Calculated properties

We ran r2SCAN shifted to the HSE06 gap on NaLiPbF6 (space group P-31c) and found that its refractive index for 589 nm light polarised normal to the c axis is 1.52 and its index of refraction for c-polarized light (589 nm) is 1.48.
We ran r2SCAN shifted to the HSE06 gap+SOC on monoclinic BiTeSe (space group C2/m, no. 12) and found that its n at 589 nm along the indicatrix axis 41° from the crystallographic c axis is 4.10, its n (E ∥ b, λ = 589 nm) is 4.62 and its RI at 589 nm (vibration direction 24° from a) is 4.67.
We ran r2SCAN shifted to the HSE06 gap on beta-B6O and found that its index of refraction for a-polarized light (589 nm) is 2.39, its n (E ∥ b, λ = 589 nm) is 2.49 and its index of refraction for c-polarized light (589 nm) is 2.41.
When triclinic LuPSe4 (space group P-1, no. 2) is calculated with r2SCAN+rVV10 shifted to the HSE06 gap, the n at 589 nm along the indicatrix axis 24° from the crystallographic c axis is 2.63, the refractive index at 589 nm for light polarized at 19° to b is 2.78 and the refractive index at 589 nm nearly parallel to a* is 2.94.
When TlFePaO5 (space group P-1) is calculated with r2SCAN+U shifted to the HSE06 gap, the 589 nm index of refraction with vibration direction nearly normal to (001) is 2.05, the refractive index at 589 nm for light polarized at 34° to b is 2.58 and the RI at 589 nm (vibration direction 53° from a) is 2.92.
When monoclinic C15H15NO3 (space group P2_1, no. 4) is calculated with r2SCAN+rVV10 shifted to the HSE06 gap, the 589 nm index of refraction with vibration direction nearly normal to (001) is 1.62, the n (E ∥ b, λ = 589 nm) is 1.73 and the RI at 589 nm (vibration direction 5° from a) is 1.75.
When hexagonal ZnTe (space group P6_3mc, no. 186) is calculated with r2SCAN+rVV10 shifted to the HSE06 gap, the refractive index for 589 nm light polarised normal to the c axis is 2.95 and the index of refraction for c-polarized light (589 nm) is 2.98. When ZnTe (F-43m) is measured, the refractive index is 2.719 (at 2000 nm, 293 K, recommended fit to published measurements). When ZnTe (zincblende, F-43m) is measured, the refractive index is 2.8 (at 1030 nm).
When trigonal LiMnCrF6 (space group P-31c, no. 163) is calculated with r2SCAN+U shifted to the HSE06 gap, the refractive index for 589 nm light polarised normal to the c axis is 1.54 and the index of refraction for c-polarized light (589 nm) is 1.50.
We ran r2SCAN+rVV10 shifted to the HSE06 gap on Tl2ZnCl2F2 (space group C2/m) and found that its 589 nm index of refraction with vibration direction nearly normal to (001) is 2.00, its RI at 589 nm (vibration direction 7° from a) is 2.04 and its n (E ∥ b, λ = 589 nm) is 2.05.
When rhombohedral RaThBi2 (space group R-3m, no. 166) is calculated with r2SCAN+rVV10 shifted to the HSE06 gap, the refractive index for 589 nm light polarised normal to the c axis is 3.72 and the index of refraction for c-polarized light (589 nm) is 3.29.
When CsPmMo2O8 (space group P-3m1) is calculated with r2SCAN shifted to the HSE06 gap, the refractive index for 589 nm light polarised normal to the c axis is 1.78 and the index of refraction for c-polarized light (589 nm) is 1.81.
When Rb3Ac2PuS6 (space group C2/m) is calculated with r2SCAN+rVV10 shifted to the HSE06 gap, the 589 nm index of refraction with vibration direction nearly normal to (001) is 1.97, the n (E ∥ b, λ = 589 nm) is 2.08 and the RI at 589 nm (vibration direction 3° from a) is 2.08.
When trigonal ordered Rb0.5Li0.5FeI4 (space group P-3, no. 147) is calculated with r2SCAN+U+rVV10 shifted to the HSE06 gap, the refractive index for 589 nm light polarised normal to the c axis is 2.53 and the index of refraction for c-polarized light (589 nm) is 2.51.
When monoclinic CsMgVBr6 (space group C2, no. 5) is calculated with r2SCAN+U+rVV10 shifted to the HSE06 gap, the n at 589 nm along the indicatrix axis 21° from the crystallographic c axis is 1.81, the n (E ∥ b, λ = 589 nm) is 1.84 and the RI at 589 nm (vibration direction 22° from a) is 1.85.
We ran r2SCAN+rVV10 shifted to the HSE06 gap on GaCrTe3 (space group P21/m) and found that its n at 589 nm along the indicatrix axis 26° from the crystallographic c axis is 3.46, its n (E ∥ b, λ = 589 nm) is 3.70 and its RI at 589 nm (vibration direction 33° from a) is 4.70.
When tetragonal C24H20BRb (space group I-42m, no. 121) is calculated with r2SCAN+rVV10 shifted to the HSE06 gap, the refractive index for 589 nm light polarised normal to the c axis is 1.83 and the index of refraction for c-polarized light (589 nm) is 1.75.